First-principles data

crystal, symmetry, case, theory, electronic heat capacity coefficient γ [mJ/(mol K²)], experiment
AgCo4NiGa2, R-3m, -, PBEsol+DMFT, 111.04, -
Co3PtNi2, I41/amd, -1.2% biaxial strain parallel to (001), PBEsol+DMFT, 114.78, -
Pd2AsTe, P-6m2, -, PBEsol+DMFT, 4.556, -
Hf4Mn, Ibam, +1% biaxial strain parallel to (001), PBEsol+DMFT, 22.185, -
La3TiSb5, P63/mcm, -, PBEsol+DMFT, 7.740, -
Ru2PtNiAl4, P4mm, -, PBEsol+DMFT, 7.216, -
LaYCo2(010) surface, Amm2, 6.0 Å thick layer, PBEsol+DMFT, 15.448, -
NbV2P, Cmcm, -3% biaxial strain in the (001) plane, PBEsol+DMFT, 5.532, -
Cr, Pm-3n, "(111) surface, 5.5 Å film", PBEsol+DMFT, 4.068, -
WCo5, Amm2, cell parameters taken from WIr5, PBEsol+DMFT, 169.50, -
BaCu3O4, Cmmm, uniaxially strained by +1.5% along [001], PBEsol+DMFT, 24.424, -
Sc2Co3Al, R-3m, -, PBEsol+DMFT, 17.856, -
HfNb3C2N2, P3m1, -, PBEsol+DMFT, 7.768, -
ordered Ta0.5Nb0.5W, P4/mmm, -, PBEsol+DMFT, 3.396, -
Y2PdSi, Amm2, -, PBEsol+DMFT, 4.808, -
IrCoSi, P4/nmm, -, PBEsol+DMFT, 10.815, -
SmYCo, Immm, +0.5% biaxial strain parallel to (100), PBEsol+DMFT, 9.912, -
Ca3TiN3, Cmcm, -, PBEsol+DMFT, 4.403, -
Zr3NbAl2N2, P3m1, -, PBEsol+DMFT, 8.616, -
Nd2Ni2Ga, Immm, -, PBEsol+DMFT, 10.220, -
LaRhSiN, P4/nmm, -, PBEsol+DMFT, 2.956, -
Y2Ni2Sn, -, "slab cut parallel to the (100) plane, thickness: approx. 7 Å, indexing: ordered cell, substitution: Ir for outermost Ni", PBEsol+DMFT, 8.680, -
Ru2O3 (ruthenium sesquioxide), Cmcm, cell parameters taken from Fe2O3, PBEsol+DMFT, 25.440, -
Ti2VSe6, C2/m, -, PBEsol+DMFT, 26.748, -
RhPdO2, R-3m, -1% uniaxial strain along [11-20], PBEsol+DMFT, 1.848, -
ordered Hf0.75Ti0.25P, P-6m2, "0% unlike-species pairs, P-6m2 ordering", PBEsol+DMFT, 1.492, -
NbMoSe4, R3m, "(1,1) superlattice", PBEsol+DMFT, 7.626, -
Zr2FeIn, P4/mmm, -, PBEsol+DMFT, 18.776, -
Ti2NiAl3, -, "slab cut parallel to the (10-10) plane, ~9 Å thick, indexed on the ordered crystal's axes", PBEsol+DMFT, 25.176, -
delafossite PdCoO2, -, +1.6% biaxial strain parallel to (10-10), PBEsol+DMFT, 1.596, unstrained PdCoO2 (R-3m): Sommerfeld coefficient = 1.28 mJ/(mol K²)
V2Zr3S3Se7, P3m1, -, PBEsol+DMFT, 87.96, -
MoO2 (molybdenum(IV) oxide), Pa-3, -, PBEsol+DMFT, 47.88, -